AgCuPu2O8 (space group P-1) was studied in r2SCAN+U, where its electron occupation of the 4d subshell per silver atom equals 9.3, its band center ε_4d − E_VBM of occupied Ag states equals -3.71 eV, its electron occupation of the 3d subshell per copper atom equals 9.2, its band center ε_3d − E_VBM of occupied Cu states equals -2.61 eV, its electron occupation of the 6d subshell per plutonium atom equals 1.5 and its band center ε_6d − E_VBM of occupied Pu states equals -4.39 eV.
The (100) surface of K2BeF4 (space group Pnma) (ending in KF over K) was studied in r²SCAN, where its specific surface energy equals 0.4 J/m^2.
Sc2C (space group P-3m1) (at a pressure of 4 GPa) was studied in PBEsol, where its density of states within about 0.2 eV of the Fermi energy equals 0.869 states/eV per atom and its average Fermi velocity equals 2.071 10⁵ m/s.
YNbPt6 (space group P4/mmm) was studied in r²SCAN, where its ħω_p equals 1.91 eV, its r.m.s. Fermi speed equals 3.69 ×10⁵ m/s, its electrical resistivity times electron MFP equals 62.6 ×10⁻¹⁶ Ω m², its plasma frequency along the direction where it is lowest equals 1.73 eV, its highest plasma frequency ω_p in any direction equals 1.99 eV and its figure of merit ρλ along the optimal transport axis equals 54.8 ×10⁻¹⁶ Ω m².
Fr2KSbBr6 (space group Fm-3m) was studied in r2SCAN+rVV10, where its distance to the convex hull equals 35 meV/atom, its ρ equals 4.52 g/cc and its E_form (SOC) equals -1.485 eV/atom.
Within r2SCAN+U, K4CuPu3O12 (space group I4/mmm) is found to have a distance to the convex hull of 89 meV/atom and a ρ of 6.50 g/cc.
Within r2SCAN+rVV10, Hf3Te2 (space group I4/mmm) is found to have an elastic stiffness constant C11 of 156 GPa, an elastic stiffness constant C12 of 85.6 GPa, an elastic stiffness constant C13 of 17.4 GPa, an elastic stiffness constant C33 of 53.5 GPa, an elastic stiffness constant C44 of 22.6 GPa and an elastic stiffness constant C66 of 98.0 GPa.
Ru2HfSi (space group Fm-3m) was studied in HSE06 with spin–orbit coupling, where its S_undoped(600 K) equals 379 uV/K and its S_undoped(900 K) equals 263 uV/K.
Within HSEsol, Mo4W (space group P-1) is found to have an average volume per atom of 15 Å3/atom.
ZrFe4P12 (space group Im-3) was studied in r²SCAN, where its real permittivity ε′ at 633 nm equals 16 and its imaginary part of the dielectric function at 633 nm equals 16.
Within r2SCAN+rVV10, K3RuCl6 (space group P2_1/c) is found to have an average volume per atom of 27 Å3/atom.
Zirconium substituting for scandium in YSc5N6 (space group C2/m) (Wyckoff position 4h (0, 0.17, 0.5), at the chemical potential limit most favourable to the defect) was studied in r2SCAN with HSE06 band edges (remark: further charges may be stable; Its formation energy is below zero at every Fermi level, so either the crystal takes up this defect in bulk, or a competing phase that would limit it isn't listed), where its formation energy (E_F = E_g/2) equals -0.90 eV.
Ta3P6TeO24 (space group R3) was studied in r²SCAN, where its distance to the convex hull equals 23 meV/atom, its energy of cohesion equals 5.83 eV/atom, its ρ equals 4.19 g/cc and its E_form (SOC) equals -2.457 eV/atom.
Within r²SCAN, Tb2CdGe2 (space group P4/mbm) is found to have an electron occupation of the 4p subshell per germanium atom of 3.1 and an E_F-referenced center of mass of the occupied Ge 4p partial DOS of -2.81 eV.
Cu2MnGeS4 (space group I-42m) was studied in sX-LDA, where its maximum local spin moment equals 4.654 μ_B. Experiment gives Cu2MnGeS4 (Pmn21) an ordered moment of 4.3 μB (for Mn, neutron diffraction).
Within r²SCAN, PdS (space group P4_2/mmc) is found to have a rigidity modulus of 21.2 GPa, an elastic modulus (E) of 59.7 GPa, a Poisson ratio of 0.41, a ρ of 6.10 g/cc, a bulk modulus B of 103 GPa and a universal elastic anisotropy (A_U) of 4.4. Experiment gives PdS (tetragonal, P42/m) a density of 6.6 g/cm³ (298.15 K).